Formula & Space group & System & Theory & Remark & Result & measured \\
\hline
TaFe$_{2}$ & #139 & - & r2SCAN & - & ΔE$_{f}$ 0.0 eV per atom & TaFe2 (P63/mmc): formation enthalpy -0.2 eV/atom \\
Ca$_{2}$Ir(101) & #140 & - & PBE & - & electron work function 3.0 eV & - \\
TaWO$_{5}$I & #8 & - & HSE06 & - & calculated smallest direct gap 1.55 eV & - \\
Fr2ThI4Br2 & C2/m & nonmagnetic calculation & r²SCAN+rVV10 & - & density 5.50 g/cm3 & - \\
NaCl-type CaSe & - & - & LDA & - & atomic volume 24 Å^3/atom & - \\
Sc$_{4}$GeSi$_{3}$ & #25 & wavelength: 633, thickness: 10 & PBEsol & - & chroma 3; integrated solar absorptance A$_{sol}$ of an optically flat surface 50 %; visible light transmission (VLT) at 10 nm film thickness 27 %; photon-energy span of the hyperbolic band 0.34 eV; difference in reflectivity between polarization directions at a wavelength of 633 nm 5 points; volume-normalized absorption cross-section of a small spherical particle in water, averaged over λ = 400–700 nm 12.3 μm² per μm³ & - \\
InS & #194 & two-dimensional crystal, 3 layers thick & PET-OMAD-S+D3(BJ) (machine-learned potential) & - & cleavage energy E$_{cl}$ 0.5 J/m² & - \\
C54 TiSi$_{2}$ & - & 2 GPa & PBEsol & - & atomic volume 14 Å^3/atom & TiSi2 (Fddd) at ambient pressure: volume 14.14 Å³/atom (diffraction) \\
Nb2HfC & P63/mmc & - & r2SCAN & - & minimum optical phonon frequency ω$_{min}$ at the Γ point (imaginary modes negative) -71.65 cm⁻¹ & - \\
IrHg$_{4}$ & #229 & - & isotropic Eliashberg theory in r²SCAN & - & r2SCAN-based critical temperature within the isotropic Migdal–Eliashberg formalism 0.7 K & - \\
PbFCl-type CaHCl & #129 & - & HSE06 & - & calculated smallest direct gap 4.94 eV & - \\
double perovskite Ba$_{2}$ZnWO$_{6}$ & - & - & r2SCAN & - & shear modulus G 62 GPa; Young's modulus 162 GPa & - \\
YbNi2Si2 & I4/mmm & - & r2SCAN & - & density 7.85 g/cm3; energy relative to competing phases -48 meV/atom; energy of cohesion 4.91 eV per atom; DOS at the Fermi level 1.10 per eV per atom & - \\
WNbAlC & #187 & - & PBEsol & - & minimum optical phonon frequency ω$_{min}$ at the Γ point (imaginary modes negative) 67.38 cm⁻¹; basal-plane resistivity due to electron-phonon scattering at 300 K 15.31 μΩ-cm; c-axis resistivity due to electron-phonon scattering at 300 K 47.39 μΩ-cm; electron-phonon coupling constant λ 0.359; electron MFP at 300 K 7.790 nm & - \\
LiNbIrIn & F-43m & - & HSE06 & - & calculated bandgap 1.1 eV & - \\
alpha-rhombohedral B & - & - & r2SCAN & doubtful & electron band mass 0.74 m0 & B (β-rhombohedral, R-3m): electron mass 4.5 m_e \\
Ta$_{3}$NbC$_{2}$ & #156 & - & PBEsol & - & minimum optical phonon frequency ω$_{min}$ at the Γ point (imaginary modes negative) 73.13 cm⁻¹ & - \\
CoNiAl$_{2}$(100) & #51 & thickness t = 4.0 Å & r2SCAN & doubtful: it includes the strain energy of another functional's geometry & specific surface energy 2.1 J/m² & - \\
Bi$_{4}$Ti$_{2}$SnO$_{12}$ & #146 & - & r2SCAN & - & density 8.20 g/cm3; energy relative to competing phases 64 meV/atom; energy of cohesion 4.93 eV per atom & - \\
Hf4SeS3Te4 & P3m1 & sheet, 2 layers & PBE+D3(BJ) & - & cleavage energy E$_{cl}$ 0.5 J/m² & - \\
CoPtCu$_{2}$Au$_{7}$O$_{2}$ & #156 & - & r²SCAN+rVV10 & - & current spin polarization P (majority minus minority) 0.0 %; r.m.s. velocity on the Fermi surface 8.68 10⁵ m/s; smallest principal plasma frequency 1.22 eV; resistivity–mean free path product 13.3 10⁻¹⁶ Ω m²; ρ × λ (best axis) 9.1 10⁻¹⁶ Ω m²; ρλ along the worst axis 175.0 10⁻¹⁶ Ω m² & - \\
CaSnSiS$_{4}$ & #62 & gap: HSE06, wavelength: 589, thickness: 500 & r²SCAN with independent particles and HSE06's gap & - & variation of the optical absorption onset with polarisation 0.03 eV; α at λ = 589 nm 0.00 per μm; high-frequency dielectric constant ε$_{∞}$ in the independent-particle approximation 5.59; Abbe coefficient 11.4 & - \\
TaWS4 & P-3m1 & Nb substituting for Ta, 1 in 6 & PET-OMAD-S (machine-learned potential) & doubtful: it includes the strain energy of another functional's geometry & energy of substitution 0.0 eV & - \\
L11 PtCu & - & - & r2SCAN & - & product of resistivity and electron mean free path in the ab plane 6.559 10⁻¹⁶ Ω m²; ρλ product along [001] 15.27 10⁻¹⁶ Ω m² & - \\
Cs$_{2}$Sn$_{2}$O$_{3}$ & #199 & - & DD-r²SCANH with spin-orbit coupling & - & lowest direct band-to-band transition energy minus band gap in DD-r2SCANH 0.00 eV & - \\
cubic AlN & #216 & carriers: holes & full matrix elements in PBEsol, on HSE06's bands & - & hole mobility calculated with full matrix elements 26 cm² V⁻¹ s⁻¹ & - \\
CaYV2O6 & P1 & - & r²SCAN+U & - & calculated bandgap 0.6 eV & - \\
fluorite-type BaCl$_{2}$ & - & uniaxial strain ∥ [001]: +1.5%, transverse dimensions constant & PBEsol & - & static ε$_{r}$ 8 & unstrained BaCl2 (Pnma): static permittivity 9.81 (298 K) \\
ZnTe & - & -3.6% isotropic strain within the (001) plane & LAK & - & atomic volume 29 Å^3/atom & unstrained ZnTe (F-43m): volume 28.22 Å³/atom (diffraction) \\
TaTe$_{4}$I & #2 & - & r²SCAN+rVV10 & - & vacuum level offset ΔE$_{vac}$ between the two sides of an isolated layer 0.00 eV & - \\
BPSe$_{4}$ & #82 & - & PBEsol & - & bulk modulus K 30 GPa & - \\
Rb6OSe2 & P-3 & - & r²SCAN+rVV10 & - & calculated smallest direct gap 1.94 eV & - \\